{"formula": "tetragonal PdNb8", "sg": "I4/mmm", "xc": "MACE-MPA-0 (machine-learned potential)", "volume [Å³/atom]": 18}
{"formula": "RbSmGeSe4", "sg": "P212121", "xc": "r2SCAN+rVV10", "volume [Å³/atom]": 30, "lab value": "volume = 29.92 Å³/atom (298 K, diffraction)"}
{"formula": "monoclinic MnSn3P4O16", "sg": "Pm", "xc": "r2SCAN+U", "volume [Å³/atom]": 13}
{"formula": "orthorhombic Ti2RaO5", "sg": "Pnma", "xc": "HSEsol", "volume [Å³/atom]": 14}
{"formula": "cubic MnFe2Ge", "sg": "Fm-3m", "xc": "revTPSS", "volume [Å³/atom]": 11}
{"formula": "trigonal PbBeNa2P2", "sg": "P3m1", "xc": "DFT-LDA", "volume [Å³/atom]": 21}
{"formula": "C3H12GaP", "sg": "P21/m", "xc": "r2SCAN+rVV10", "volume [Å³/atom]": 10, "lab value": "volume = 10.32 Å³/atom (150 K, diffraction)"}
{"formula": "monoclinic ordered AuGaSe1.5S0.5", "sg": "C2", "xc": "r2SCAN meta-GGA", "volume [Å³/atom]": 24}
{"formula": "tetragonal PdMgAs", "sg": "P4/nmm", "xc": "r2SCAN meta-GGA", "volume [Å³/atom]": 18}
{"formula": "trigonal IrSc2O6", "sg": "P321", "xc": "r2SCAN meta-GGA", "volume [Å³/atom]": 12}
{"formula": "Ag2In2Ga", "sg": "C2/m", "xc": "r2SCAN meta-GGA", "volume [Å³/atom]": 21}
{"formula": "hexagonal Sr9Te2SeC9", "sg": "P-62m", "xc": "r2SCAN meta-GGA", "volume [Å³/atom]": 24}
{"formula": "triclinic ReMo6Nb11O48", "sg": "P1", "xc": "HSE06 hybrid DFT", "volume [Å³/atom]": 14}
{"formula": "orthorhombic Ga (elemental gallium)", "sg": "Cmcm", "case": "6 GPa", "xc": "HSE06 hybrid DFT", "volume [Å³/atom]": 17, "lab value": "Ga (Cmcm) at ambient pressure: volume = 18.68 Å³/atom (257 K, diffraction)"}
{"formula": "K3Na2AuO2Te", "sg": "P-4m2", "xc": "DFT (PBEsol)", "volume [Å³/atom]": 26}
{"formula": "tetragonal Rh3Zr2Y", "sg": "P4/mmm", "xc": "DFT-LDA", "volume [Å³/atom]": 18}
{"formula": "tetragonal Al3NiFe2", "sg": "P4/mmm", "xc": "TM", "volume [Å³/atom]": 12}
{"formula": "chalcopyrite silver aluminum disulfide", "xc": "PET-OMAD-S+D3(BJ) (machine-learned potential)", "volume [Å³/atom]": 20, "lab value": "volume = 20.80 Å³/atom (diffraction)"}
{"formula": "monoclinic Tl2CuSe2O6", "sg": "C2/m", "xc": "r2SCAN+U+rVV10", "volume [Å³/atom]": 17}
{"formula": "tetragonal Al4Ni2RuMn", "sg": "P4/mmm", "xc": "r2SCAN meta-GGA", "volume [Å³/atom]": 13}
{"formula": "trigonal BiMgKI6", "sg": "P312", "case": "+1.5% equibiaxial strain in (0001)", "xc": "HSE06 hybrid DFT", "volume [Å³/atom]": 46}
{"formula": "tetragonal Pd6OsZn", "sg": "P4/mmm", "xc": "MACE-MPA-0 (machine-learned potential)", "volume [Å³/atom]": 15}
{"formula": "monoclinic RbFeP2O7 (rubidium iron diphosphate)", "sg": "P21/c", "xc": "r2SCAN+U", "volume [Å³/atom]": 14, "lab value": "volume = 13.55 Å³/atom (293 K, diffraction)"}
{"formula": "tetragonal Rh2LaB2C", "sg": "I4/mmm", "xc": "r2SCAN meta-GGA", "volume [Å³/atom]": 13}